| Crystal | Space group | System | Functional | Remark | Result | experiment |
|---|---|---|---|---|---|---|
| Na2PtF6 (sodium hexafluoroplatinate(IV)) | P321 | - | DFT-r2SCAN | - | gap slope with pressure 5.6 meV/GPa; calculated gap slope with log volume -0.19 eV; calculated least direct gap slope with log volume -0.23 eV; hydrostatic bulk modulus 33.4 GPa | - |
| HgZn2SSe2 | Imm2 | P substituting for Se (next to 2 Hg and 2 Zn), 1 in 10 | DFT-HSE06 | doubtful: it includes the strain energy of another functional's geometry | substitution energy 2.09 eV | - |
| Cr2Co5NiS8 | I-4m2 | - | DFT-r2SCAN | - | calculated band gap 0.00 eV | - |
| ordered CdTe0.2Se0.8 | P3m1 | - | AMSET (on r2SCAN's bands) | - | mobility of electrons in the cell 624.8 cm²/(V s); mobility of holes in the cell 68.3 cm²/(V s) | - |
| LaPdSiN | P4/nmm | - | DFT-r2SCAN | - | mean Bader basin volume (La) 20.6 Å³; mean Bader basin volume (Pd) 18.8 Å³; mean Bader basin volume (Si) 10.9 Å³; mean Bader basin volume (N) 16.7 Å³ | - |
| Mg(VO)2(PO4)2 | P2_1/c | calculated at 300 K | r2SCAN+U | - | lattice thermal conductivity within one 100 nm grain (a) 5.0 W/(m K); lattice thermal conductivity within one 100 nm grain (b) 3.7 W/(m K); lattice thermal conductivity within one 100 nm grain (c) 3.4 W/(m K) | - |
| C10H14O4Pt | P-1 | (001) biaxial strain, ε = -2.4% | r2SCAN+rVV10 | - | volume 8.7 Å³ per atom | unstrained C10H14O4Pt (P-1): volume = 9.54 Å³/atom (200 K, diffraction) |
| LaZn3Ge2 | C2/m | - | DFT-r2SCAN | - | plasma frequency 3.90 eV; rms Fermi velocity 5.68 ×10⁵ m/s; resistivity times mean free path 19.6 ×10⁻¹⁶ Ω m²; lowest plasma frequency 3.48 eV; highest plasma frequency 4.32 eV; resistivity times mean free path along best axis 16.5 ×10⁻¹⁶ Ω m² | - |
| ordered Mg0.25Cd0.5Zn0.25Se | I-4 | hole transport | r2SCAN with spin–orbit coupling | - | highest power factor over relaxation time (300 K) 7.6 ×10¹⁰ W/(m K² s); highest power factor over relaxation time (600 K) 27 ×10¹⁰ W/(m K² s); highest power factor over relaxation time (900 K) 50 ×10¹⁰ W/(m K² s) | - |
| Cs2LiNpBr6 | Fm-3m | - | r2SCAN+U | - | volume 35.7 Å³ per atom | - |
| C4H10CdCl4F6N2 | C2/c | - | r2SCAN+rVV10 shifted to the HSE06 gap | - | refractive index at long wavelengths 1.61; electronic permittivity 2.59; refractive index at 589 nm 1.63; birefringence at long wavelengths 0.023; birefringence at 589 nm 0.024; Abbe number 48 | - |
| NpIBr3 | Pmma | - | r2SCAN+rVV10 shifted to the HSE06 gap | - | refractive index at long wavelengths 2.11; electronic permittivity 4.46; refractive index at 589 nm 2.40; birefringence at long wavelengths 0.394; birefringence at 589 nm 0.723; onset of direct absorption at 1 per μm 2.13 eV | - |
| Mg2ZnWN4 | I-42m | - | DFT-r2SCAN | - | highest polar longitudinal frequency 848 cm-1 | - |
| Y2Ni3RhSi4 | P-4m2 | - | DFT-r2SCAN | - | reflectance (450 nm) 44 %; reflectance (550 nm) 48 %; reflectance (633 nm) 50 %; reflectance (650 nm) 52 % | - |
| ordered ScI1.5Br0.5 | C2/m | - | r2SCAN+rVV10 | - | electron mass (along b) 0.72 m_e; electron mass (at 2° from the normal to the ab plane) 22 m_e | - |
| type-I clathrate Ba4Si23 | - | dilute limit of As doping | DFT-r2SCAN | it replaces Ba; with a chemical potential of -1.37 eV for the replaced atom | heat of solution from its element -0.67 eV | - |